LiAmS₂ [R3̄m, rhombohedral] by r2SCAN => energy above hull 13 meV/atom, cohesive energy 4.25 eV/atom, states at Fermi level 0.58 per eV per atom, unenhanced Sommerfeld coefficient 5.48 mJ/(mol K²), density 6.12 g/cm³, formation energy with spin-orbit coupling -1.855 eV/atom
YZnSn₂ [P4/nmm, tetragonal] by r2SCAN => energy above hull 32 meV/atom, cohesive energy 3.51 eV/atom, states at Fermi level 0.39 per eV per atom, unenhanced Sommerfeld coefficient 3.72 mJ/(mol K²), density 7.00 g/cm³, formation energy with spin-orbit coupling -0.483 eV/atom
TiPt₅ [Cmmm, orthorhombic] by r2SCAN => energy above hull 0.0 meV/atom, cohesive energy 6.18 eV/atom, states at Fermi level 0.79 per eV per atom, unenhanced Sommerfeld coefficient 11.10 mJ/(mol K²), density 18.7 g/cm³, formation energy with spin-orbit coupling -0.643 eV/atom
Pd₂In₃ [P3̄m1, trigonal] by r2SCAN => energy above hull 0.0 meV/atom, cohesive energy 3.63 eV/atom, states at Fermi level 0.27 per eV per atom, unenhanced Sommerfeld coefficient 3.15 mJ/(mol K²), density 9.27 g/cm³
CaMgAu2Zn [I-4m2] by r2SCAN => energy above hull 26 meV/atom, cohesive energy 3.04 eV/atom, states at Fermi level 0.44 per eV per atom, unenhanced Sommerfeld coefficient 5.25 mJ/(mol K²), density 8.34 g/cm³, formation energy with spin-orbit coupling -0.632 eV/atom
CaCu₆Ga₆ [Immm, orthorhombic] by r2SCAN => energy above hull 0.0 meV/atom, cohesive energy 3.51 eV/atom, states at Fermi level 0.29 per eV per atom, unenhanced Sommerfeld coefficient 9.0 mJ/(mol K²), density 7.46 g/cm³
LiPuNb2N4 [P2/m] by r2SCAN => energy above hull 34 meV/atom, cohesive energy 5.91 eV/atom, states at Fermi level 0.38 per eV per atom, unenhanced Sommerfeld coefficient 7.28 mJ/(mol K²), density 8.88 g/cm³, formation energy with spin-orbit coupling -1.316 eV/atom
Pd9AuSn2 [P4/mmm] by r2SCAN => energy above hull 24 meV/atom, cohesive energy 4.25 eV/atom, states at Fermi level 0.73 per eV per atom, unenhanced Sommerfeld coefficient 20.5 mJ/(mol K²), density 12.14 g/cm³, formation energy with spin-orbit coupling -0.342 eV/atom
Ti₇NiC₅ [Cmcm, orthorhombic] by r2SCAN => energy above hull 23 meV/atom, cohesive energy 6.68 eV/atom, states at Fermi level 0.28 per eV per atom, unenhanced Sommerfeld coefficient 8.6 mJ/(mol K²), density 5.11 g/cm³
K₄NaMg₃F₁₂ [Im3̄m, cubic] by r2SCAN => energy above hull 40 meV/atom, cohesive energy 4.25 eV/atom, states at Fermi level 0.54 per eV per atom, unenhanced Sommerfeld coefficient 25.2 mJ/(mol K²), density 2.97 g/cm³
Y₃PtZn₃ [Imm2, orthorhombic] by r2SCAN => energy above hull 63 meV/atom, cohesive energy 3.84 eV/atom, states at Fermi level 0.75 per eV per atom, unenhanced Sommerfeld coefficient 12.39 mJ/(mol K²), density 7.07 g/cm³, formation energy with spin-orbit coupling -0.632 eV/atom
La₂Pd₄Sb₃As [P4̄m2, tetragonal] by r2SCAN => energy above hull 15 meV/atom, cohesive energy 4.44 eV/atom, states at Fermi level 0.35 per eV per atom, unenhanced Sommerfeld coefficient 8.2 mJ/(mol K²), density 8.55 g/cm³, formation energy with spin-orbit coupling -0.963 eV/atom
HgSe (mercuric selenide) [Pm3̄n, cubic] by r2SCAN+rVV10 => energy above hull 151 meV/atom, cohesive energy 1.82 eV/atom, states at Fermi level 0.006 per eV per atom, unenhanced Sommerfeld coefficient 0.028 mJ/(mol K²), density 6.41 g/cm³, formation energy with spin-orbit coupling -0.111 eV/atom [experimental value: HgSe (F-43m): cohesive energy = 1.82 eV per atom (298 K), density = 8.26 g/cm³ (298 K); HgSe (sphalerite, F-43m): formation enthalpy = -58.6 kJ/mol]
Pd₁₃Pt₂ [P1̄, triclinic] by r2SCAN => energy above hull 3 meV/atom, cohesive energy 4.32 eV/atom, states at Fermi level 1.33 per eV per atom, unenhanced Sommerfeld coefficient 46.8 mJ/(mol K²), density 13.08 g/cm³, formation energy with spin-orbit coupling -0.015 eV/atom
Co₂ZnGa [P4/mmm, tetragonal] by r2SCAN => energy above hull 62 meV/atom, cohesive energy 3.50 eV/atom, states at Fermi level 0.52 per eV per atom, unenhanced Sommerfeld coefficient 4.92 mJ/(mol K²), density 8.91 g/cm³
ordered Zr₀.₅Ti₀.₅Rh [P4/mmm, tetragonal] by r2SCAN => energy above hull 55 meV/atom, cohesive energy 6.13 eV/atom, states at Fermi level 0.89 per eV per atom, unenhanced Sommerfeld coefficient 4.20 mJ/(mol K²), density 8.90 g/cm³
Ca₃In₂Ga₃ [Cmcm, orthorhombic] by r2SCAN => energy above hull 42 meV/atom, cohesive energy 3.00 eV/atom, states at Fermi level 0.25 per eV per atom, unenhanced Sommerfeld coefficient 4.72 mJ/(mol K²), density 4.72 g/cm³
CaSc₂In₂ [P4/mbm, tetragonal] by r2SCAN => energy above hull 98 meV/atom, cohesive energy 3.41 eV/atom, states at Fermi level 0.54 per eV per atom, unenhanced Sommerfeld coefficient 6.40 mJ/(mol K²), density 4.74 g/cm³
Ni₈GeP₂ [Immm, orthorhombic] by r2SCAN => energy above hull 68 meV/atom, cohesive energy 4.69 eV/atom, states at Fermi level 0.60 per eV per atom, unenhanced Sommerfeld coefficient 15.7 mJ/(mol K²), density 8.35 g/cm³
Nb₂FeNi₉ [P4/mmm, tetragonal] by r2SCAN => energy above hull 78 meV/atom, cohesive energy 5.10 eV/atom, states at Fermi level 0.85 per eV per atom, unenhanced Sommerfeld coefficient 24.1 mJ/(mol K²), density 9.12 g/cm³
PdSn₄ [P4/nbm, tetragonal] by r2SCAN => energy above hull 73 meV/atom, cohesive energy 3.56 eV/atom, states at Fermi level 0.43 per eV per atom, unenhanced Sommerfeld coefficient 5.05 mJ/(mol K²), density 7.93 g/cm³, formation energy with spin-orbit coupling -0.124 eV/atom [experimental value: PdSn4 (Aea2): Sommerfeld coefficient = 7 mJ/(mol K²) (at low temperatures, by relaxation calorimetry, on a single crystal); PdSn4 (Ccce): formation enthalpy = -135 kJ/mol]
YScIrZn [F4̄3m, cubic] by r2SCAN => energy above hull 85 meV/atom, cohesive energy 4.87 eV/atom, states at Fermi level 0.53 per eV per atom, unenhanced Sommerfeld coefficient 5.04 mJ/(mol K²), density 8.47 g/cm³, formation energy with spin-orbit coupling -0.677 eV/atom
V₂O(PO₄) [I4₁/amd, tetragonal] by r2SCAN+U => energy above hull 0.0 meV/atom, states at Fermi level 0.06 per eV per atom, unenhanced Sommerfeld coefficient 1.12 mJ/(mol K²), density 3.91 g/cm³
Y4PtCu3 [Pmm2] by r2SCAN => energy above hull 8 meV/atom, cohesive energy 4.76 eV/atom, states at Fermi level 0.69 per eV per atom, unenhanced Sommerfeld coefficient 12.96 mJ/(mol K²), density 7.08 g/cm³, formation energy with spin-orbit coupling -0.527 eV/atom
SrCaAu₄Sn₂ [R3̄m, rhombohedral] by r2SCAN => energy above hull 84 meV/atom, cohesive energy 3.58 eV/atom, states at Fermi level 0.35 per eV per atom, unenhanced Sommerfeld coefficient 6.64 mJ/(mol K²), density 10.37 g/cm³, formation energy with spin-orbit coupling -0.558 eV/atom
Mg₆Ir₁₁B₆ [Pmmm, orthorhombic] by r2SCAN => energy above hull 0.0 meV/atom, cohesive energy 5.99 eV/atom, states at Fermi level 0.17 per eV per atom, unenhanced Sommerfeld coefficient 9.0 mJ/(mol K²), density 13.26 g/cm³, formation energy with spin-orbit coupling -0.501 eV/atom
CaPt₂Sb₂ [P2₁/m, monoclinic] by r2SCAN => energy above hull 68 meV/atom, cohesive energy 4.49 eV/atom, states at Fermi level 0.36 per eV per atom, unenhanced Sommerfeld coefficient 4.20 mJ/(mol K²), density 9.84 g/cm³, formation energy with spin-orbit coupling -0.755 eV/atom
Sr₂Pd₄Sn₃As [P4̄m2, tetragonal] by r2SCAN => energy above hull 61 meV/atom, cohesive energy 4.00 eV/atom, states at Fermi level 0.44 per eV per atom, unenhanced Sommerfeld coefficient 10.3 mJ/(mol K²), density 7.56 g/cm³, formation energy with spin-orbit coupling -0.734 eV/atom
Ca₂IrPd₃Ga₄ [P4̄m2, tetragonal] by r2SCAN => energy above hull 26 meV/atom, cohesive energy 4.24 eV/atom, states at Fermi level 0.39 per eV per atom, unenhanced Sommerfeld coefficient 9.1 mJ/(mol K²), density 7.79 g/cm³, formation energy with spin-orbit coupling -0.736 eV/atom
Ba₃LaAg₄ [Pm, monoclinic] by r2SCAN => energy above hull 37 meV/atom, cohesive energy 2.92 eV/atom, states at Fermi level 0.87 per eV per atom, unenhanced Sommerfeld coefficient 16.48 mJ/(mol K²), density 6.01 g/cm³
Hf₄Bi₂AsP [P3̄m1, trigonal] by r2SCAN => energy above hull 2 meV/atom, cohesive energy 5.35 eV/atom, states at Fermi level 0.25 per eV per atom, unenhanced Sommerfeld coefficient 4.72 mJ/(mol K²), density 11.77 g/cm³, formation energy with spin-orbit coupling -0.810 eV/atom
BaV₁₀S₁₆ [P1̄, triclinic] by r2SCAN => energy above hull 4 meV/atom, cohesive energy 4.89 eV/atom, states at Fermi level 0.18 per eV per atom, unenhanced Sommerfeld coefficient 11.3 mJ/(mol K²), density 3.80 g/cm³